DFT results

- vanadium triiodide (VI$_{3}$) in P6$_{3}$/mcm: r2SCAN+U+rVV10 (remark: the magnetic order is undecided) largest atom-resolved magnetic moment 2.01 Bohr magnetons, net magnetization 0.00 T, FM stabilisation energy against the most favourable competing order -0.8 meV per magnetic atom [measured: VI3 (R-3): saturation moment per atom = 0.3 μB (magnetization)]
- Ag2 Ni1 O2 in P$\bar{3}$m1: GGA-PBEsol largest atom-resolved magnetic moment 0.40 Bohr magnetons, net magnetization 0.00 T, absolute DOS spin polarization at E$_{F}$ 0.0 %, FM stabilisation energy against the most favourable competing order -6 meV per magnetic atom
- Fe2 K2 O10 Sn3 in R3: r2SCAN+U largest atom-resolved magnetic moment 3.69 Bohr magnetons, net magnetization 0.00 T, FM stabilisation energy against the most favourable competing order -111 meV per magnetic atom
- Br2 C1 Cu2 O3 in P2/c: r2SCAN+rVV10 largest atom-resolved magnetic moment 0.56 Bohr magnetons, net magnetization 0.00 T, FM stabilisation energy against the most favourable competing order -14 meV per magnetic atom
- F1 Na1 Ni1 O4 S1 in C2/c: r2SCAN+U largest atom-resolved magnetic moment 1.72 Bohr magnetons, net magnetization 0.00 T, FM stabilisation energy against the most favourable competing order -10 meV per magnetic atom
- Ca1 Nb1 Pt1 in F$\bar{4}$3m: r2SCAN meta-GGA largest atom-resolved magnetic moment 1.27 Bohr magnetons, net magnetization 0.00 T, absolute DOS spin polarization at E$_{F}$ 0.0 %, FM stabilisation energy against the most favourable competing order -40 meV per magnetic atom
- Eu1 Mg3 N4 Si1 in I4$_{1}$/a: r2SCAN meta-GGA (remark: the magnetic order is undecided) largest atom-resolved magnetic moment 6.77 Bohr magnetons, net magnetization 0.73 T
- Hf1 Ta1 Te2 Zr2 in P4mm: r2SCAN+rVV10 (remark: the magnetic order is undecided) largest atom-resolved magnetic moment 0.27 Bohr magnetons, net magnetization 0.00 T, absolute DOS spin polarization at E$_{F}$ 0.0 %, FM stabilisation energy against the most favourable competing order -1 meV per magnetic atom